{"compound": "Sc2La2O5", "space_group": "#74", "system": "(011) surface plane, terminated by half a plane of Sc over O", "method": "r²SCAN", "work function [eV]": 2.89}
{"compound": "Ag4Zn2Si2Se7S", "space_group": "P1", "method": "PBEsol", "volume [Å³ per atom]": 23.0}
{"compound": "Cu2Ba2Si", "space_group": "#166", "method": "r²SCAN+rVV10", "field gradient's asymmetry (Ba)": 0.00, "field gradient's asymmetry (Cu)": 0.00}
{"compound": "HgCuNa2F6", "space_group": "#14", "method": "r²SCAN", "computed band gap [eV]": 1.83}
{"compound": "K3Br2Cl", "space_group": "#164", "method": "r²SCAN+rVV10", "energy above hull [meV/atom]": 2, "cohesive energy [eV/atom]": 3.25, "density [g/cm³]": 2.59}
{"compound": "Zr3IrCoNiAl3", "space_group": "P-6", "method": "PBEsol+DMFT", "largest lasting moment of a d shell in the paramagnet [μB]": 0.196, "largest instantaneous moment of a d shell [μB]": 1.448, "mass enhancement of the quasiparticles": 1.124}
{"compound": "HfO2–Ti3Ca interface", "method": "r²SCAN with HSE06 band edges", "remark": "a learned potential made the glass; doubtful", "hole barrier [eV]": 4.657}
{"compound": "LiMnPO4", "space_group": "Cmcm", "system": "(001) surface, ending in half a plane of Mn over O, from the bulk band edges", "method": "r²SCAN+U", "surface ionization energy [eV]": 5.67}
{"compound": "AuCoNa2H6", "space_group": "#164", "method": "r²SCAN", "energy above hull [meV/atom]": 51, "cohesive energy [eV/atom]": 2.59, "density [g/cm³]": 4.66, "formation energy with spin-orbit coupling [eV/atom]": -0.159}
{"compound": "Sr2Ag2ZrS5", "space_group": "C2/m", "method": "r²SCAN", "elastic constant (C44) [GPa]": 33.7, "elastic constant (C55) [GPa]": 33.3, "elastic constant (C66) [GPa]": 31.3, "elastic constant (C15) [GPa]": -3.5, "elastic constant (C25) [GPa]": -3.5, "elastic constant (C35) [GPa]": 4.4}
{"compound": "KNaRhCl6", "space_group": "P312", "method": "r²SCAN+rVV10", "energy above hull [meV/atom]": 84, "cohesive energy [eV/atom]": 3.11, "density [g/cm³]": 2.55}
{"compound": "La2B3C", "space_group": "Imm2", "method": "HSE06", "lowest optical phonon at the zone centre (negative if imaginary) [cm⁻¹]": -36.81}
{"compound": "NiPt2Zr", "space_group": "#123", "method": "optPBE-vdW", "lowest optical phonon at the zone centre (negative if imaginary) [cm⁻¹]": 92.54}
{"compound": "Ga8SbAs7", "space_group": "#216", "method": "r²SCAN", "density [g/cm³]": 5.32, "energy above competing phases [meV/atom]": 18, "cohesive energy [eV/atom]": 3.24}
{"compound": "MoW4Ta3", "space_group": "#123", "system": "(110) surface plane, 11.3 Å thick layer", "method": "r²SCAN+SOC", "remark": "doubtful: it includes the strain energy of another functional's geometry", "surface energy [J/m²]": 3.22}
{"compound": "IrNaRbF6", "space_group": "#149", "method": "r²SCAN", "elastic constant C44 [GPa]": 13.53, "largest spin moment on one atom [μB]": 0.610, "Poisson's ratio (Hill average)": 0.360, "longitudinal speed of sound in a polycrystal [km/s]": 2.887, "transverse speed of sound in a polycrystal [km/s]": 1.351, "elastic Debye temperature [K]": 171.4}
{"compound": "Al3Ag2Y", "space_group": "#191", "method": "HSE06", "lowest optical phonon at the zone centre (negative if imaginary) [cm⁻¹]": 83.08}
{"compound": "NaF", "space_group": "#194", "method": "r²SCAN", "density [g/cm³]": 2.38, "cohesive energy [eV/atom]": 3.87, "experiment": "NaF (Fm-3m): cohesive energy = 761 kJ/mol (heats of formation); NaF (villiaumite, Fm-3m): density = 2.78 g/cm³"}
{"compound": "stannite ZnCu2GeS4", "space_group": "#121", "system": "In_Zn center, on 1 of 5 sublattice sites", "method": "HSE06", "remark": "doubtful: it includes the strain energy of another functional's geometry", "substitution energy [eV]": 1.90}
{"compound": "KMoO2(PO4)", "space_group": "Fddd", "method": "HSE06", "computed band gap [eV]": 4.38}
{"compound": "Ba3InP3", "space_group": "Cmce", "method": "r²SCAN+rVV10", "hole mass (along c) [m_e]": 0.64, "hole mass (along b) [m_e]": 0.99, "hole mass (along a) [m_e]": 4.6}
{"compound": "vacancy-ordered double perovskite Cs2TeBr6", "space_group": "Fm-3m", "system": "on the r2SCAN+rVV10 structure", "method": "G₀W₀@r²SCAN", "computed band gap [eV]": 3.37, "experiment": "optical gap = 2.2 eV (optical)"}
{"compound": "Mg4Zn2Te3S3", "space_group": "P1", "method": "HSE06", "computed smallest direct gap [eV]": 2.742}
{"compound": "Pmmn Cu3Al(100) on Im-3m Nb(110)", "method": "r²SCAN+rVV10", "work of separation [J/m²]": 3.96, "shortest distance across [Å]": 2.71, "contact potential [eV]": 0.244}
{"compound": "In2CdSiP4", "space_group": "#121", "method": "PBEsol", "elastic Debye temperature [K]": 329.8}
{"compound": "NiTb2As2", "space_group": "#194", "method": "r²SCAN", "states at the Fermi level [per eV per atom]": 0.23}
{"compound": "SrGeF6", "space_group": "#225", "method": "HSE06", "computed band gap [eV]": 8.69}
{"compound": "V3O7P", "space_group": "#160", "method": "r²SCAN+U", "net moment [μB per atom]": 0.55}
{"compound": "Ta2Si", "space_group": "#140", "system": "Pt_Ta center, on 1 of 16 sublattice sites", "method": "r²SCAN", "lattice constant a [Å]": 6.156, "lattice constant c [Å]": 5.032, "mean distance from the doped site to its 15 nearest neighbours [Å]": 3.012, "change in volume per atom [%]": -0.720}
{"compound": "amorphous Si16.9Al13Mg8.4O61.7", "method": "HSE06", "remark": "a learned potential made the glass", "computed gap with tail states [eV]": 5.388}
{"compound": "ZnSe", "space_group": "#160", "system": "(0001) in-plane biaxial strain of +1%", "method": "PET-OMat-S (machine-learned potential)", "lowest optical phonon at the zone centre (negative if imaginary) [cm⁻¹]": 43.79}
{"compound": "SO3", "space_group": "#62", "method": "PBEsol", "remark": "doubtful", "volume [Å³ per atom]": 10.8, "experiment": "SO3 (Pna21): volume = 14.49 Å³/atom (diffraction)"}